Simulation summary

crystal  space group  case  experimental value  method  result
rutile CoF2  -  -  ordered moment 2.57 μB (rutile, powder, for Co, neutron diffraction)  revPBE  spin contribution to the Co magnetic moment 2.55 Bohr magnetons
hexagonal ScNiGe  P-62m, hexagonal  -  -  SevenNet-0 (machine-learned potential)  second-order elastic constant C44 46.47 GPa; isotropic Poisson ratio (VRH) 0.369; polycrystalline longitudinal sound velocity 5.390 km s⁻¹; transverse acoustic velocity v_T in polycrystalline form 2.458 km s⁻¹; θ_D from elastic constants 330.0 K
orthorhombic Ti6CoIr5  Cmmm, orthorhombic  -  -  r2SCAN  Ti–Ir nearest-neighbor distance 2.63 angstrom; Ti–Co nearest-neighbor distance 2.65 angstrom
tetragonal MgWPd6  P4/mmm, tetragonal  -  -  r2SCAN  V_zz at the Mg nucleus 0.29 ×10²¹ V/m²; EFG asymmetry parameter η at the Mg site 0.00; magnitude of e²qQ/h at the Mg site 1.39 MHz; max. NQR freq. (Mg) 0.417 MHz; V_zz at the W nucleus 4.10 ×10²¹ V/m²; EFG asymmetry parameter η at the W site 0.00
monoclinic Ag2PF6  C2/c, monoclinic  -  -  r2SCAN  V_zz at the Ag nucleus -5.52 ×10²¹ V/m²; V_zz at the P nucleus -0.38 ×10²¹ V/m²; EFG asymmetry parameter η at the P site 0.27
monoclinic MgHg2Se3  Cm, monoclinic  -  -  WC  calculated energy band gap 0.26 eV
double perovskite LiLa2NbO6  -  -  -  PBEsol  θ_D from elastic constants 423.8 K
orthorhombic Ba2SnS3F2  Pnma, orthorhombic  (011)-oriented surface, Ba termination above S  -  r2SCAN  Δz of surface Ba (positive away from the slab center) -0.31 angstrom